Computed values

## monoclinic BaHf$_{2}$O$_{5}$ (C2/m), (010) surface, BaHf$_{2}$O$_{5}$-terminated, with BaHf$_{2}$O$_{5}$ beneath, from the bulk band edges
DFT-r2SCAN results
surface electron affinity: 1.06 eV

## monoclinic Sc$_{2}$Zn$_{2}$Si (C2/m)
DFT-r2SCAN results
density of states within about 0.4 eV of the Fermi level: 0.598 states/eV per atom

## tetragonal HgCoC$_{4}$N$_{4}$Se$_{4}$ (I$\bar{4}$), (001) biaxial strain, ε = -0.8%
HISS results
electron effective mass: 4.28 m_e

## Mg2Zn3Al2 (C2/m)
DFT-r2SCAN results
electrons per atom (filled shells, Zn 3d): 10
band centre from the Fermi level (filled shells, Zn 3d): -7.73 eV
electrons per atom (filled shells, Al 3p): 3.0
band centre from the Fermi level (filled shells, Al 3p): -3.66 eV

## orthorhombic ZrPdSi (Pnma), holes in the valence band
HSE06 + SOC results
highest power factor over relaxation time (300 K): 9.4 ×10¹⁰ W/(m K² s)
highest power factor over relaxation time (600 K): 18 ×10¹⁰ W/(m K² s)
highest power factor over relaxation time (900 K): 18 ×10¹⁰ W/(m K² s)

## cubic Pb$_{3}$SnTe$_{4}$ (Pm$\bar{3}$m)
r2SCAN+rVV10 results
electron density of states mass: 0.37 m_e
effective density of conduction states at 300 K: 5.7e+18 per cm³
distance to the next conduction band: 0.00 eV
hole mass: 0.044 m_e
hole density of states mass: 0.037 m_e
effective density of valence states at 300 K: 1.7e+17 per cm³

## monoclinic Ca$_{2}$ZnPN (P2$_{1}$/m)
HSE06 + SOC results
undoped conductivity over relaxation time (best conducting, 900 K): 0.00086 ×10¹⁸ per Ω m s
undoped conductivity over relaxation time (second, 900 K): 0.00015 ×10¹⁸ per Ω m s
undoped conductivity over relaxation time (third, 900 K): 0.00011 ×10¹⁸ per Ω m s

## rhombohedral Sc$_{4}$ZnAl$_{3}$ (R$\bar{3}$m)
DFT-r2SCAN results
superconducting temperature at other mu star (0.10): 0.00 K
superconducting temperature at other mu star (0.16): 0.00 K

## CsYCdSe3 (Cmcm)
r2SCAN+rVV10 results
elastic constant (C44): 10.7 GPa
elastic constant (C55): 23.8 GPa
elastic constant (C66): 16.1 GPa

## monoclinic LaY$_{7}$O$_{12}$ (C2/c), native yttrium interstitial
DFT-HSE06 results
remark: further charges may be stable
transition level above valence band (-1/-2): 5.08 eV
transition level below conduction band (-1/-2): 0.49 eV
transition level above valence band (-2/-3): 5.47 eV
transition level below conduction band (-2/-3): 0.10 eV

## tetragonal SrZnPF (P4/nmm), small electron polaron
DFT-r2SCAN results
remark: no self-trapped carrier was found
trapping energy: 0.00 eV

## Au2SnMoS6 (P1)
r2SCAN+rVV10 results
density: 5.78 g/cm³
energy above competing phases: 55 meV/atom
cohesive energy: 3.99 eV/atom

## tetragonal Zr$_{4}$IrGa (P4/mcc)
DFT-r2SCAN results
plasma frequency: 2.34 eV
rms Fermi velocity: 2.01 ×10⁵ m/s
resistivity times mean free path: 20.7 ×10⁻¹⁶ Ω m²
lowest plasma frequency: 2.29 eV
highest plasma frequency: 2.46 eV
resistivity times mean free path along best axis: 19.7 ×10⁻¹⁶ Ω m²

## hexagonal Y$_{4}$InC$_{2}$Bi (P$\bar{6}$m2)
DFT-r2SCAN results
bulk modulus: 79 GPa

## Ag2MoI4O14 (C2/c)
revTPSS results
volume: 14.5 Å³/atom
observed: volume = 14.80 Å³/atom (293 K, diffraction)

## monoclinic Rb$_{2}$KTlI$_{4}$ (P2/m), uniaxial strain ε = +2.4% along [100]
rev-vdW-DF2 results
volume: 47.0 Å³/atom

## Be2Ge2As3P (C2)
DFT-r2SCAN results
lattice thermal conductivity in its best direction at 300 K by the Boltzmann equation in r2SCAN: 41.84 W/(m K)
rise in the lattice thermal conductivity in r2SCAN at 300 K with one isotope of each element: 8.8 %

## tetragonal IrCuSn$_{4}$ (P4/mmm)
DFT-PBEsol results
remark: doubtful
Drude plasma energy (along c): 5.681 eV

## monoclinic Na$_{3}$LiRu$_{2}$O$_{6}$ (C2/m)
DFT-r2SCAN results
electron density of states mass: 13 m_e
effective density of conduction states at 300 K: 1.2e+21 per cm³
distance to the next conduction band of its spin: 0.03 eV
hole mass: 20 m_e
hole density of states mass: 19 m_e
effective density of valence states at 300 K: 2e+21 per cm³

## orthorhombic FeCoNi$_{2}$ (Cmmm)
DFT-r2SCAN results
electrons per atom (filled shells, Fe 3d): 6.7
band centre from the Fermi level (filled shells, Fe 3d): -3.33 eV
electrons per atom (filled shells, Co 3d): 7.7
band centre from the Fermi level (filled shells, Co 3d): -2.98 eV
electrons per atom (filled shells, Ni 3d): 8.8
band centre from the Fermi level (filled shells, Ni 3d): -2.46 eV

## alpha-quartz SiO2 (P3221), As on Si's site next to As on Si's site
DFT-HSE06 results
remark: the host may rearrange around As_Si–As_Si(0)
net spin moment (charge 0): 0 μB

## orthorhombic Ca$_{2}$MgAs$_{2}$ (Cmc2$_{1}$)
DFT-r2SCAN results
powder d: 7.65 pm/V
largest d with pump and harmonic polarised alike: 13.3 pm/V
Miller ratio: 0.025 pm/V

## InGa3AsSb3 (Cm)
DFT-r2SCAN results
lowest optical phonon at the zone centre (negative if imaginary): 35.53 cm⁻¹

## junction between GaAsSb (68.75% Sb) and InAsSb (18.75% Sb) (substrate: InAs(001))
HSE06 + SOC results
electron barrier from the first layer into the second: -0.512 eV
hole barrier from the first layer into the second: 0.272 eV
calculated first layer's gap: 0.353 eV
calculated second layer's gap: 0.112 eV

## monoclinic Na$_{4}$LiBiO$_{5}$ (C2/m)
DFT-HSE06 results
calculated band gap: 2.48 eV

## monoclinic Ba$_{3}$Au$_{4}$Zn$_{7}$ (C2/m)
DFT-r2SCAN results
plasma frequency: 3.45 eV
rms Fermi velocity: 4.99 ×10⁵ m/s
resistivity times mean free path: 22.8 ×10⁻¹⁶ Ω m²
lowest plasma frequency: 2.44 eV
highest plasma frequency: 4.29 eV
resistivity times mean free path along best axis: 15.8 ×10⁻¹⁶ Ω m²

## alpha-alumina (R$\bar{3}$c), nitrogen-for-oxygen substitution
PBE0 results
transition level above valence band (+3/+2): 1.35 eV
transition level above valence band (+2/+1): 1.50 eV
transition level above valence band (+1/0): 1.65 eV
transition level above valence band (0/-1): 3.32 eV

## monoclinic MnWMoO$_{6}$ (Pc)
r2SCAN+U results
shear modulus: 80.9 GPa
Young's modulus: 212 GPa
Poisson ratio: 0.31
density: 6.87 g/cm³
hydrostatic bulk modulus: 184 GPa
universal anisotropy index: 1.3

## monoclinic HfTi$_{2}$Au$_{6}$ (C2/m)
DFT-r2SCAN results
states at the Fermi level: 0.62 per eV per atom

## orthorhombic Pr$_{3}$Ni (Pnma)
DFT-r2SCAN results
plasma frequency: 1.92 eV
rms Fermi velocity: 2.15 ×10⁵ m/s
resistivity times mean free path: 31.1 ×10⁻¹⁶ Ω m²
lowest plasma frequency: 1.77 eV
highest plasma frequency: 2.04 eV
resistivity times mean free path along best axis: 27.9 ×10⁻¹⁶ Ω m²

## tetragonal Sc$_{4}$Pb$_{2}$C (I4/mmm)
DFT-r2SCAN results
formation energy: -0.77 eV/atom

## monoclinic Sr$_{3}$Au$_{2}$Sn$_{4}$ (C2/m)
DFT-r2SCAN results
bulk modulus: 49 GPa